Simulation summary

Calculations on Mn2Os(CN)6 (P-31m) with DFT-r2SCAN yield a total magnetic moment per atom of 0.00 Bohr magnetons per atom.

Calculations on Sc3TaO7 (scandium tantalum oxide) (Cmcm, #63) with DFT-HSE06 yield a total magnetic moment per atom of 0.00 Bohr magnetons per atom.

Calculations on Fe6Ga (C2/m) with DFT-r2SCAN yield a total magnetic moment per atom of 2.18 Bohr magnetons per atom.

Calculations on Nb3VTe8 (niobium vanadium telluride) (R-3m, #166) with DFT (LDA) (remark: not the ground state) yield a total magnetic moment per atom of 0.12 Bohr magnetons per atom.

With DFT-r2SCAN, we obtain for TaNbCr3Co (P2/c) (2 + 2 superlattice) a total magnetic moment per atom of 0.48 Bohr magnetons per atom.

Calculations on Ba2CuWO6 (I4/mmm) with DFT-r2SCAN yield a total magnetic moment per atom of 0.00 Bohr magnetons per atom.

With DFT-r2SCAN, we obtain for LaRuF6 (lanthanum ruthenium fluoride) (Fm-3m, #225) a total magnetic moment per atom of 0.00 Bohr magnetons per atom.

Calculations on BaFe2As4O14 (C2/c, #15) with HLE17 (remark: not the ground state) yield a total magnetic moment per atom of 0.48 Bohr magnetons per atom.

With DFT-r2SCAN, we obtain for LaIr2O6 (lanthanum iridium oxide) (P-31m, #162) a total magnetic moment per atom of 0.00 Bohr magnetons per atom.

With DFT-r2SCAN, we obtain for Ce2Cr2Si2C (C2/m, #12) a total magnetic moment per atom of 0.00 Bohr magnetons per atom.

With DFT-r2SCAN, we obtain for the Sc-Co-Al compound Sc4CoAl (F-43m, #216) a total magnetic moment per atom of 0.05 Bohr magnetons per atom.

With DFT-r2SCAN, we obtain for Ti3WC4 (titanium tungsten carbide) (I4/mmm, #139) a total magnetic moment per atom of 0.00 Bohr magnetons per atom.

With DFT-PBEsol, we obtain for TlCrVI6 (thallium chromium vanadium iodide) (P312, #149) a total magnetic moment per atom of 0.67 Bohr magnetons per atom.

Calculations on the Ti-Ta-Nb compound TiTa4Nb4 (I4/mmm, #139) with DFT-r2SCAN yield a total magnetic moment per atom of 0.00 Bohr magnetons per atom.

With DFT-HSE06, we obtain for La7ScTi8Sb8O48 (P312, #149) a total magnetic moment per atom of 0.00 Bohr magnetons per atom.

Calculations on the Mn-Ir-In compound Mn2IrIn (F-43m, #216) with r2SCAN+rVV10 (remark: not the ground state) yield a total magnetic moment per atom of 2.02 Bohr magnetons per atom.

With DFT-r2SCAN, we obtain for Li2CoGeS4 (Pc, #7) a total magnetic moment per atom of 0.00 Bohr magnetons per atom.

Calculations on MnPdCu6 (P-6m2) with DFT-r2SCAN yield a total magnetic moment per atom of 0.54 Bohr magnetons per atom.

With DFT-r2SCAN, we obtain for Sc3Co7Ga2 (R-3m) a total magnetic moment per atom of 0.00 Bohr magnetons per atom.

Calculations on PtSnSe3 (platinum tin selenide) (Pnma, #62) with rev-vdW-DF2 yield a total magnetic moment per atom of 0.00 Bohr magnetons per atom.

With DFT-r2SCAN, we obtain for V2O(PO4) (I41/amd, #141) a total magnetic moment per atom of 0.62 Bohr magnetons per atom. Experimentally, VP0.5O2.5 (alloy, C2/c) has a saturation moment per atom of 0.0775 μB (2 K, magnetisation).

Calculations on Rb2TlUTe4 (rubidium thallium uranium telluride) (P2/m, #10) with r2SCAN+rVV10 yield a total magnetic moment per atom of 0.00 Bohr magnetons per atom.

Calculations on MnFe3 (Pmma) with DFT-r2SCAN yield a total magnetic moment per atom of 1.97 Bohr magnetons per atom.

With DFT-HSE06, we obtain for NdMgPO (R-3m, #166) (biaxial ε∥ = +0.8%, (11-20) plane) a total magnetic moment per atom of 0.75 Bohr magnetons per atom.

Calculations on AgCrVSe4 (P4122) with r2SCAN+rVV10 yield a total magnetic moment per atom of 0.59 Bohr magnetons per atom.

Calculations on Y5VB6C3 (P3m1, #156) with DFT-r2SCAN (remark: the magnetic order is undecided) yield a total magnetic moment per atom of 0.02 Bohr magnetons per atom.

With DFT-r2SCAN, we obtain for the Ce-Ga-Sn compound Ce2Ga3Sn3 (Pmmm, #47) a total magnetic moment per atom of 0.00 Bohr magnetons per atom.

Calculations on NbFeAs (niobium iron arsenide) (P-62m, #189) with DFT-r2SCAN (remark: not the ground state; doubtful: it relaxed to a cell whose proportions differ from the given one's by over 8%) yield a total magnetic moment per atom of 0.80 Bohr magnetons per atom.

Calculations on Rb2CrF5 (rubidium chromium fluoride) (P4/mmm, #123) (biaxial ε∥ = +1.5%, (001) plane) with HSE03 yield a total magnetic moment per atom of 0.00 Bohr magnetons per atom.

Calculations on Pr2O2S (P-3m1) with r2SCAN+rVV10 (remark: 4f moments left out) yield a total magnetic moment per atom of 0.00 Bohr magnetons per atom.

With DFT-r2SCAN, we obtain for the Co-Ni-Pt compound Co4Ni5Pt9 (Cmmm, #65) a total magnetic moment per atom of 0.88 Bohr magnetons per atom.

Calculations on Ta18AlGe11 (tantalum aluminum germanide) (C2, #5) with DFT-r2SCAN yield a total magnetic moment per atom of 0.00 Bohr magnetons per atom.